[DFT-r2SCAN] orthorhombic Tb2Mg3Ni2 (Cmmm, orthorhombic): mean atomic volume = 21 Å³ per atom; vs expt.: volume 22.04 Å³/atom (295 K, diffraction)